Computed values

Calculations on rhombohedral ZnSnSbAs in R3m with r²SCAN+rVV10 (remark: may be too low, without LO-TO splitting) yield a phonon cutoff frequency of 240 1/cm.
Calculations on monoclinic Cs2SnSbH in P21/m with r²SCAN+rVV10 yield a phonon cutoff frequency of 1494 1/cm and a highest long-wavelength LO phonon frequency ωLO of 1493 1/cm.
Calculations on tetragonal BaCo4Sb2O12 in I4/m with r²SCAN+U yield a phonon cutoff frequency of 810 1/cm, a highest long-wavelength LO phonon frequency ωLO of 807 1/cm, an average phonon frequency of 427 1/cm, an equivalent Debye temperature for the first phonon frequency moment of 819 K, a widest gap in the phonon density of states of 65 1/cm and a zero-point energy of 79.4 meV per atom.
Calculations on tetragonal Ag2AlBS4 in I-4 with DFT-r2SCAN yield a phonon cutoff frequency of 635 1/cm, a highest long-wavelength LO phonon frequency ωLO of 635 1/cm, an average phonon frequency of 269 1/cm, an equivalent Debye temperature for the first phonon frequency moment of 515 K, a widest gap in the phonon density of states of 105 1/cm and a zero-point energy of 50.0 meV per atom.
Calculations on BaSrSn in Pnma with DFT-r2SCAN yield a phonon cutoff frequency of 137 1/cm, a highest long-wavelength LO phonon frequency ωLO of 137 1/cm, an average phonon frequency of 82 1/cm, an equivalent Debye temperature for the first phonon frequency moment of 156 K, a widest gap in the phonon density of states of 0 1/cm and a zero-point energy of 15.2 meV per atom.
With DFT-r2SCAN, we obtain for monoclinic BaTe3O7 in P21/c a phonon cutoff frequency of 792 1/cm, a highest long-wavelength LO phonon frequency ωLO of 792 1/cm, an average phonon frequency of 313 1/cm, an equivalent Debye temperature for the first phonon frequency moment of 601 K, a widest gap in the phonon density of states of 42 1/cm and a zero-point energy of 58.3 meV per atom.
With DFT-r2SCAN, we obtain for Zr5CuBi3 in P63/mcm a phonon cutoff frequency of 245 1/cm, an average phonon frequency of 134 1/cm, an equivalent Debye temperature for the first phonon frequency moment of 256 K, a widest gap in the phonon density of states of 0 1/cm, a zero-point energy of 24.9 meV per atom and a specific heat capacity at constant volume cV (T = 298 K) of 0.188 J g⁻¹ K⁻¹.
With DFT-r2SCAN, we obtain for orthorhombic silver magnesium chromium oxide (Ag2MgCr2O8) in Amm2 a phonon cutoff frequency of 987 1/cm, a highest long-wavelength LO phonon frequency ωLO of 985 1/cm, an average phonon frequency of 361 1/cm, an equivalent Debye temperature for the first phonon frequency moment of 692 K, a widest gap in the phonon density of states of 226 1/cm and a zero-point energy of 67.1 meV per atom.
Calculations on orthorhombic barium iron selenide (BaFe2Se3) in Pmc21 with r²SCAN+rVV10 yield a phonon cutoff frequency of 300 1/cm, a highest long-wavelength LO phonon frequency ωLO of 300 1/cm, an average phonon frequency of 144 1/cm, an equivalent Debye temperature for the first phonon frequency moment of 277 K, a widest gap in the phonon density of states of 10 1/cm and a zero-point energy of 26.8 meV per atom. Experimentally, BaFe2Se3 (Pnma) has a Debye temperature of 183 K (polycrystal, calorimetric, T^3 term of a T^3 + T^5 fit to low-temperature heat capacity).
With DFT-r2SCAN, we obtain for hexagonal strontia in P63/mmc a phonon cutoff frequency of 478 1/cm, an average phonon frequency of 225 1/cm, an equivalent Debye temperature for the first phonon frequency moment of 431 K, a widest gap in the phonon density of states of 0 1/cm, a zero-point energy of 41.8 meV per atom and a specific heat capacity at constant volume cV (T = 298 K) of 0.431 J g⁻¹ K⁻¹. In the lab, SrO (rock salt, Fm-3m) shows a Debye temperature of 437.8 K (298 K, from elastic constants, Hill average of single-crystal elastic constants, ultrasonic pulse).
With DFT-r2SCAN, we obtain for Y3CrS6 in Pnnm a phonon cutoff frequency of 400 1/cm, a highest long-wavelength LO phonon frequency ωLO of 400 1/cm, an average phonon frequency of 214 1/cm, an equivalent Debye temperature for the first phonon frequency moment of 411 K, a widest gap in the phonon density of states of 15 1/cm and a zero-point energy of 39.8 meV per atom.
With DFT-r2SCAN, we obtain for sillenite-type bismuth silicon oxide a phonon cutoff frequency of 849 1/cm, a highest long-wavelength LO phonon frequency ωLO of 849 1/cm, an average phonon frequency of 284 1/cm, an equivalent Debye temperature for the first phonon frequency moment of 544 K, a widest gap in the phonon density of states of 130 1/cm and a zero-point energy of 52.7 meV per atom.
Calculations on BaAu2SiS4 in I222 with r²SCAN+rVV10 yield a phonon cutoff frequency of 521 1/cm, a highest long-wavelength LO phonon frequency ωLO of 520 1/cm, an average phonon frequency of 205 1/cm, an equivalent Debye temperature for the first phonon frequency moment of 393 K, a widest gap in the phonon density of states of 99 1/cm and a zero-point energy of 38.1 meV per atom.
With r²SCAN+U+rVV10, we obtain for orthorhombic vanadium(III) oxide chloride in Pmmn a phonon cutoff frequency of 722 1/cm, a highest long-wavelength LO phonon frequency ωLO of 720 1/cm, an average phonon frequency of 310 1/cm, an equivalent Debye temperature for the first phonon frequency moment of 596 K, a widest gap in the phonon density of states of 0 1/cm and a zero-point energy of 57.7 meV per atom.
Calculations on Bi3SnO7 in C2221 with DFT-r2SCAN (remark: has imaginary modes; may be too low, without LO-TO splitting) yield a phonon cutoff frequency of 696 1/cm.
Calculations on tetragonal calcium cobalt silicide (CaCo2Si2) in I4/mmm with DFT-r2SCAN yield a phonon cutoff frequency of 402 1/cm, an average phonon frequency of 267 1/cm, an equivalent Debye temperature for the first phonon frequency moment of 513 K, a widest gap in the phonon density of states of 92 1/cm, a zero-point energy of 49.7 meV per atom and a specific heat capacity at constant volume cV (T = 298 K) of 0.502 J g⁻¹ K⁻¹.